Calculated properties

crystal & symmetry & system & functional & remark & result \\
\hline
Au12AgIn3 & Amm2 & neutral Au vacancy (site 2 of 6), 32-atom cell, from the pure elements & r²SCAN+SOC & doubtful: it includes the strain energy of another functional's geometry & formation energy E$_{f}$ 0.38 eV \\
MgIn2N2 & R-3m & (10-14) surface, ending in In over N & r²SCAN & - & tensile surface stress τ averaged over in-plane directions 1.0 N/m \\
Sn$_{3}$PdBa$_{2}$ & P6/mmm, no. 191 & spin-orbit: if heavy & Ziman's formula (on r²SCAN's electron-phonon coupling, with PBEsol's spin-orbit correction) & - & temperature coefficient of the phonon-limited resistivity at 300 K (r2SCAN, with any spin-orbit correction) 0.341 % per K \\
Sr$_{2}$Na$_{3}$SbO$_{6}$ & C2/m, no. 12 & - & r²SCAN & - & elastic shear modulus 37.0 GPa; E 93.7 GPa; Poisson's ratio (μ) 0.27; volumetric mass density 4.41 g/cm^3; bulk modulus of elasticity 63.2 GPa; universal anisotropy index (5G_V/G$_{R}$ + K$_{V}$/K$_{R}$ − 6) 1.6 \\
Au$_{2}$Co$_{3}$Ta$_{2}$ & R$\bar{3}$m, no. 166 & - & r²SCAN & - & number of electrons in occupied 5d states per Ta atom 4.1; barycentre of the filled part of the Ta 5d band referenced to the Fermi energy -2.77 eV; number of electrons in occupied 3d states per Co atom 7.8; barycentre of the filled part of the Co 3d band referenced to the Fermi energy -2.23 eV; number of electrons in occupied 5d states per Au atom 9.6; barycentre of the filled part of the Au 5d band referenced to the Fermi energy -4.91 eV \\
Sn$_{2}$K$_{3}$Br$_{7}$ & I4/mmm, no. 139 & - & r²SCAN+rVV10 & - & effective hole mass parallel to the ab plane 0.096 m_e \\
Ag$_{3}$Co$_{5}$ & Cmmm, no. 65 & - & PBEsol & - & ΔE$_{f}$ 0.42 eV atom⁻¹ \\
In$_{2}$ZnTe$_{2}$Se$_{2}$ & C2, no. 5 & - & r²SCAN+rVV10 & - & average frequency weighted by the Zn partial VDOS 136 cm⁻¹; average frequency weighted by the In partial VDOS 121 cm⁻¹; average frequency weighted by the Te partial VDOS 108 cm⁻¹; average frequency weighted by the Se partial VDOS 140 cm⁻¹ \\
BeNaRbCl$_{4}$ & P2$_{1}$/m, no. 11 & - & r²SCAN+rVV10 & - & number of electrons in occupied 4p states per Rb atom 6.0; band center ε_4p − E$_{VBM}$ of occupied Rb states -8.57 eV; number of electrons in occupied 3p states per Cl atom 5.5; band center ε_3p − E$_{VBM}$ of occupied Cl states -1.32 eV \\
ScTaO4 & I41/a & - & DD-RSH-CAM & - & calculated energy gap 6.27 eV \\
Co$_{6}$WTi & Fm$\bar{3}$m, no. 225 & - & vdW-DF2 & - & Hill-averaged Poisson ratio 0.262; v$_{L}$ (polycrystal) 6.106 km/s; polycrystalline transverse sound velocity 3.467 km/s; θ$_{D}$ from elastic constants 498.5 K \\
BaSeO$_{4}$ & I4$_{1}$/a, no. 88 & - & r²SCAN & without LO-TO splitting & ω$_{max}$(Γ) 872 cm⁻¹ \\
delta-AlO$_{3}$H$_{3}$ & - & - & r²SCAN & - & root-mean-square displacement of Al along one axis at 298 K 0.060 Å; root-mean-square displacement of O along one axis at 298 K 0.072 Å; root-mean-square displacement of H along one axis at 298 K 0.136 Å \\
SrBeF4 & I41/amd & - & a hybrid's calculation of manganese's light (HSE06 ΔSCF on r²SCAN+U's structure, scaled to measurement) & - & Mn²⁺ emission energy 2.64 eV \\
C$_{20}$H$_{22}$N$_{2}$O & P1, no. 1 & - & r²SCAN+rVV10 & - & energy above the hull (EAH) 141 meV/atom; atomization energy per atom 4.94 eV atom⁻¹; volumetric mass density 1.26 g/cm^3 \\
Cu2AlGaI8 & C2 & - & Hartree-Fock & - & V/N 51.1 A^3/atom \\
orthorhombic perovskite ZnGeO$_{3}$ & - & - & r²SCAN & - & rms vibrational amplitude of Zn in the a direction at 298 K 0.075 Å; rms vibrational amplitude of Zn in the b direction at 298 K 0.085 Å; rms thermal displacement of Zn atoms parallel to c at 298 K 0.074 Å; rms vibrational amplitude of Ge in the a direction at 298 K 0.052 Å; rms vibrational amplitude of Ge in the b direction at 298 K 0.055 Å; rms thermal displacement of Ge atoms parallel to c at 298 K 0.053 Å \\
Cs$_{3}$HBr$_{2}$ & P$\bar{3}$m1, no. 164 & - & r²SCAN+rVV10 & - & m*$_{DOS}$ (electrons) 0.50 m_e; effective conduction band density of states (300 K) 8.8e+18 cm⁻³; energy of the next conduction band above the lowest one 0.73 eV; effective hole mass 21 m_e; effective hole mass for density of states calculations 19 m_e; 300 K effective density of valence-band states N$_{V}$ 2.1e+21 cm⁻³ \\
NiGe(BO3)2 & R-3 & - & r²SCAN+U & - & Pugh's ratio B/G 1.73; longitudinal sound velocity v$_{L}$ 8.42 km/s; shear wave velocity 4.81 km/s; average elastic wave velocity v$_{m}$ 5.35 km/s; θ$_{Debye}$ 777 K; minimum lattice thermal conductivity 2.4 W/(m K) \\
C4H3N5 & P21/c & - & r²SCAN+rVV10 & - & average atomic basin volume of carbon from Bader analysis 9.1 Å3; average atomic basin volume of hydrogen from Bader analysis 5.6 Å3; average atomic basin volume of nitrogen from Bader analysis 13.3 Å3 \\
Ca$_{2}$LaCBi & P4/mmm, no. 123 & - & r²SCAN+rVV10 & - & unsigned quadrupole coupling constant (QCC) of Bi 18.1 MHz; highest Bi NQR frequency 3.02 MHz \\
Sc$_{3}$SiN(001) surface & P4/mbm, no. 127 & - & r²SCAN & - & surface formation energy 1.34 J/m² \\
La4Fe2Sn5 & P-1 & - & r²SCAN & - & volume scaling exponent of the magnetic moment 0.52; bulk modulus of elasticity 58.6 GPa \\
Be$_{2}$CuBSe$_{4}$ & I$\bar{4}$2m, no. 121 & temperature: 300 & Boltzmann equation in r²SCAN+rVV10 & - & average κ$_{lat}$ (r2SCAN+vdW, 300 K) 20.7 W/(m K); minimum over directions of the lattice thermal conductivity κ$_{l}$ at 300 K from r2SCAN Boltzmann transport 20.64 W/(m K); ratio of maximum to minimum directional lattice thermal conductivity at 300 K from the Boltzmann transport equation with the r2SCAN functional 1.01; mean relative spectral width of the phonon modes at 300 K from Boltzmann transport theory at the r²SCAN level 0.56 %; wave-like tunneling fraction of the lattice thermal conductivity at 300 K from the Boltzmann transport equation with r2SCAN 0.53 % \\